formula, source, unit cell volume
"La(GeRu)2 (I4/mmm, Z = 2, polycrystal, X-ray diffraction)", measured, "188.5 Å³, or 18.85 Å³ per atom"
"Fe2SiO4 (spinel, Fd-3m, 56 atoms per cell, single crystal, 965 K, X-ray diffraction)", measured, "580.1 Å³, or 10.36 Å³ per atom"
"Ca2CoSi2O7 (P-421m, Z = 2, 297 K, diffraction)", measured, "309.3 Å³, or 12.89 Å³ per atom"
"V6Ni16Si7 (Th6Mn23 type (G phase), Fm-3m, 116 atoms per cell)", measured, "1387 Å³, or 11.96 Å³ per atom"
"Ba4Sm2Cu2O9 (P-4n2, 34 atoms per cell, diffraction)", measured, "561.2 Å³, or 16.50 Å³ per atom"
"Ar (β, hP2, P63/mmc, 2 atoms per cell, below 83.8 K)", measured, "75.19 Å³, or 37.59 Å³ per atom"
"CaS (cubic, Fm-3m, Z = 4)", measured, "183.5 Å³, or 22.94 Å³ per atom"
"LiIn (NaTl type, Fd-3m, Z = 8, 300 K, neutron diffraction)", measured, "313.1 Å³, or 19.57 Å³ per atom"
"EuH12Cl3O6 (P2/c, Z = 2, 293 K, diffraction)", measured, "498.5 Å³, or 11.33 Å³ per atom"
"SmCoO3 (Pm-3m, Z = 1, diffraction)", measured, "52.73 Å³, or 10.55 Å³ per atom"
"Mn2CuO4 (Fd-3m, Z = 8, diffraction)", measured, "573.9 Å³, or 10.25 Å³ per atom"
"Y6Ga4Pt13 (Im-3m, 46 atoms per cell, 293 K, diffraction)", measured, "843 Å³, or 18.33 Å³ per atom"
"GdPtSn (Fe2P type, P-62m, 9 atoms per cell)", measured, "194.5 Å³, or 21.61 Å³ per atom"
"C3H5NBr (P-1, Z = 2, 100 K, diffraction)", measured, "213.2 Å³, or 10.66 Å³ per atom"
"LuZn (Pm-3m, 2 atoms per cell, diffraction)", measured, "42.55 Å³, or 21.27 Å³ per atom"
"PtPb (P63/mmc, 4 atoms per cell, diffraction)", measured, "85.97 Å³, or 21.49 Å³ per atom"
"La11In6Ge4 (I4/mmm, 84 atoms per cell, diffraction)", measured, "2453 Å³, or 29.20 Å³ per atom"
"Hf (hcp, P63/mmc, 2 atoms per cell)", measured, "44.64 Å³, or 22.32 Å³ per atom"
"C (graphite, P63/mmc, 4 atoms per cell, pyrolytic graphite)", measured, "35.17 Å³, or 8.79 Å³ per atom"
"ThH2SO6 (Pnma, Z = 4, 100 K, diffraction)", measured, "497.9 Å³, or 12.45 Å³ per atom"
"SiC (β (sphalerite), F-43m, Z = 4, 298 K)", measured, "82.2 Å³, or 10.27 Å³ per atom"
"Co2Ta9S6 (P-62m, 34 atoms per cell, doubled c axis cell, Z = 2)", measured, "597.4 Å³, or 17.57 Å³ per atom"
"Sr3SiO (Pnma, Z = 4, diffraction)", measured, "510.8 Å³, or 25.54 Å³ per atom"
"C11H11ClS (P-1, 48 atoms per cell, 120 K, diffraction)", measured, "477.7 Å³, or 9.95 Å³ per atom"
"ZrCl (ZrCl type, R-3m, hexagonal axes, Z = 6)", measured, "268.5 Å³, or 22.37 Å³ per atom"
"ThCo2Si2 (I4/mmm, 10 atoms per cell, diffraction)", measured, "157.3 Å³, or 15.73 Å³ per atom"
"CoBP2HPbO9 (P-1, Z = 2, 293 K, diffraction)", measured, "335.4 Å³, or 11.18 Å³ per atom"
"CdFe2O4 (cubic spinel, Fd-3m, Z = 8, ceramic, 298 K, XRD)", measured, "652.6 Å³, or 11.65 Å³ per atom"
"ErAuCu4 (AuBe5 type, F-43m, 24 atoms per cell, 298 K, annealed at 500 C, value read from a graph, X-ray powder diffraction)", measured, "354.7 Å³, or 14.78 Å³ per atom"
"DyTlS2 (R-3m, hexagonal axes, 12 atoms per cell, diffraction)", measured, "310.2 Å³, or 25.85 Å³ per atom"
"Sc2W3O12 (Pbcn, 68 atoms per cell, 250 K, diffraction)", measured, "1236 Å³, or 18.17 Å³ per atom"
"MnAgI3O9 (P-1, 56 atoms per cell, 293 K, diffraction)", measured, "858.8 Å³, or 15.34 Å³ per atom"